Computed values

sodium nickel rhodium oxide (Na$_{4}$NiRhO$_{6}$) (C2) by r²SCAN -> Curie temperature 61 K, paramagnetic Curie temperature θ$_{p}$ -200 K, D$_{sw}$ 67 meV Å²
BaCa3Se4 (P4/mmm), at 300 K by r2SCAN+rVV10 -> median heat-carrier MFP 26 nm, median v$_{g}$ (heat carriers) 2.3 km s⁻¹, median lifetime of the phonons responsible for heat conduction 9.9 ps
RbPH (P1) by r2SCAN+rVV10 -> minimum P–H interatomic distance 1.44 angstrom, minimum Rb–H interatomic distance 2.74 angstrom
Sc-Rh-In compound ScRh$_{4}$In$_{3}$ (Pmmm) by LDA (VWN) -> electronic density of states near the Fermi level (within about 0.2 eV) 0.297 states/eV per atom
Ni(001) on C(0001) (graphite structure) by r2SCAN+rVV10 (remark: this method failed its lab check) -> ideal work of separation (W$_{sep}$) 0.65 J/m^2, work of adhesion W$_{ad}$ (at most 2γ_metal) 0.65 J/m^2, contact angle 141 °; vs experiment: Ni on C (graphite): work of adhesion 2.985 J/m² (1773 K, liquid metal, not carbon-saturated, wetting angle)
chromium tin fluoride (CrSn$_{2}$F$_{6}$) (C2/c) by r2SCAN+U+rVV10 shifted to the HSE06 gap -> n(0) 1.83, ε$_{∞}$ 3.35, optical constant n at 589 nm 1.88, double refraction at long wavelengths 0.048, birefringence value (Δn) at λ = 589 nm 0.056, Abbe coefficient 21
Nb-Rh-Cu-Ga compound NbRhCuGa (F$\bar{4}$3m) by r²SCAN -> density of states effective mass for electrons 2.2 m0, effective density of states in the conduction band at 300 K 8.4e+19 per cm³, ΔE to next CB 0.28 eV, hole eff. mass 1.2 m0, density-of-states mass m$_{d}$* for holes 8.3 m0, valence-band effective DOS at 300 K 6e+20 per cm³
WMo (Cmmm), (113) surface by r²SCAN -> work function φ 4.20 eV
bismuth magnesium manganese oxide (BiMgMnO$_{6}$) (P$\bar{1}$) by r²SCAN -> average phonon frequency 362 1/cm, Debye temperature θ$_{D}$ from the average phonon frequency 695 K, max. phononic bandgap width 0 1/cm, ZPVE 67.3 meV per atom, constant-volume specific heat (Cv, 298 K) 0.445 J g⁻¹ K⁻¹
TiO$_{2}$-B, shear strain of +6.75% between the [001] and [010] directions by SevenNet-0 (machine-learned potential) -> strain energy 8.731 meV per atom, stress in shear 3.432 GPa
Co-Ni-Ga compound Co$_{3}$Ni$_{12}$Ga (P4/mmm) by r²SCAN -> net magnetic moment μ 0.86 μB/atom
La-Mg-Zn compound LaMg$_{6}$Zn$_{2}$ (P4/mmm) by r²SCAN -> plasma energy ħω_p 5.06 eV, square root of the mean-square Fermi velocity 7.32 ×10⁵ m/s, λ × ρ$_{0}$ 14.9 ×10⁻¹⁶ Ω m², minimum plasma energy ħω_p 4.64 eV, largest principal plasma frequency 5.25 eV, figure of merit ρλ along the optimal transport axis 14.0 ×10⁻¹⁶ Ω m²
Cu-Sn compound Cu$_{3}$Sn (P6$_{3}$/mmc) by r²SCAN -> bulk modulus K 124 GPa; vs experiment: Cu3Sn (Pmmn): bulk modulus 113.8 GPa (ultrasonic pulse-echo)
potassium sodium gold phosphide (KNa$_{2}$Au$_{3}$P$_{2}$) (R$\bar{3}$m), shear strain of +4.5% between the [1$\bar{1}$00] and [0001] directions by PET-MAD-S 1.6 (machine-learned potential) -> lowest zone-centre optic mode frequency (negative when imaginary) 42.22 1/cm
orthorhombic BeSiN$_{2}$ by B3LYP -> G$_{iso}$ 189 GPa, polycrystalline Young's modulus E 446 GPa, isotropic transverse contraction ratio 0.177, elastic tensor component C$_{11}$ 522 GPa, elastic tensor component C$_{12}$ 116 GPa, elastic tensor component C$_{13}$ 74.6 GPa
La2Al3Ge4 (Cmce) by r²SCAN -> modulus of rigidity 40.5 GPa, Young's modulus of elasticity 103 GPa, Poisson ratio 0.27, mass density 5.75 g/cm³, K 72.5 GPa
CdPt/Al$_{2}$O$_{3}$ by r2SCAN with HSE06 band edges (remark: a learned potential made the glass; doubtful) -> Schottky barrier to the valence band 3.935 eV
silver gallium tin telluride (Ag$_{2}$GaSnTe$_{4}$) (Fmm2) by r2SCAN+rVV10 -> CIE L* 59, CIELAB a* -1, CIE b* -5, CIE 1976 a,b chroma 5
Ag6AlF12 (R-3) by r²SCAN -> net magnetic moment μ 0.16 μB/atom
Rh-Ir-Zn compound Rh$_{2}$IrZn (Cm) by r²SCAN -> reflectivity at 450 nm 66 %, reflectivity at 550 nm 69 %, reflectivity at 633 nm 73 %, reflectivity at 650 nm 73 %
C14H28Cu2O20 (P-1) by r2SCAN+rVV10 -> elastic stiffness C44 15.5 GPa, elastic stiffness C55 15.4 GPa, elastic stiffness C66 16.0 GPa, elastic stiffness C14 -2.1 GPa, elastic stiffness C15 7.0 GPa, elastic stiffness C16 6.9 GPa
MnO(SeO$_{4}$) (C2/c) by r2SCAN+U -> max. phonon frequency 912 1/cm, average phonon frequency 423 1/cm, Debye temperature θ$_{D}$ from the average phonon frequency 811 K, max. phononic bandgap width 0 1/cm, ZPVE 78.7 meV per atom, constant-volume specific heat (Cv, 298 K) 0.575 J g⁻¹ K⁻¹
V-Mo-Co-Pt compound VMoCoPt (Pmmm) by r2SCAN with spin–orbit coupling -> orbital moment of Co for a-axis magnetisation 0.038 μB
K$_{2}$UO$_{2}$Se$_{2}$ (C2/m) by r2SCAN shifted to the HSE06 gap -> calculated absorption edge offset above E$_{g}$ 0.08 eV, direct optical absorption onset E$_{onset}$ at 10 μm⁻¹ 2.40 eV, optical absorption coefficient for vertical transitions at a wavelength of 589 nm 0.00 per μm, ideal PCE at 0.5 μm absorber thickness (direct transitions only) 15.4 %
SrCaLaBiO$_{6}$ (P$\bar{4}$n2) by r²SCAN -> modulus of the calcium nuclear quadrupole coupling e²Qq/h 1.07 MHz, Ca NQR frequency ν$_{NQR}$ (highest line) 0.230 MHz, zz component of the La electric-field-gradient tensor in its principal axis system 31.9 ×10²¹ V/m², La-site field-gradient asymmetry parameter 0.65, modulus of the lanthanum nuclear quadrupole coupling e²Qq/h 159 MHz, La NQR frequency ν$_{NQR}$ (highest line) 32.5 MHz
Sc3HfZn8 (P3m1) by r²SCAN -> log-log slope of magnetic moment versus volume 0.98, K 97.4 GPa
CaAgAu2Zn4 (R-3m) by r²SCAN -> N(E$_{F}$) with SOC 0.31 per eV per atom
Pr2US5 (Pnma, no. 62) by r²SCAN -> U site magnetic moment without 4f moments 1.87 μB
La$_{6}$As$_{2}$Te$_{3}$S (C2/m) by r2SCAN+rVV10 -> elastic stiffness C11 154 GPa, elastic stiffness C12 21.0 GPa, elastic stiffness C13 28.2 GPa, elastic stiffness C22 115 GPa, elastic stiffness C23 65.7 GPa, elastic stiffness C33 107 GPa
Ti-Mn compound Ti$_{2}$Mn (I4/mcm) by r2SCAN with spin–orbit coupling -> μ₀M_spin 0.12 T
Ta2Nb2Pd (Fmmm) by r²SCAN -> real part of the dielectric function at 633 nm -7.8, ε$_{2}$ at 633 nm 23
In-Ga-Bi compound In$_{12}$GaBi$_{3}$ (P4/mmm) by r²SCAN -> minimum In–Ga interatomic distance 3.19 angstrom, shortest In–In bond length 3.19 angstrom, minimum In–Bi interatomic distance 3.30 angstrom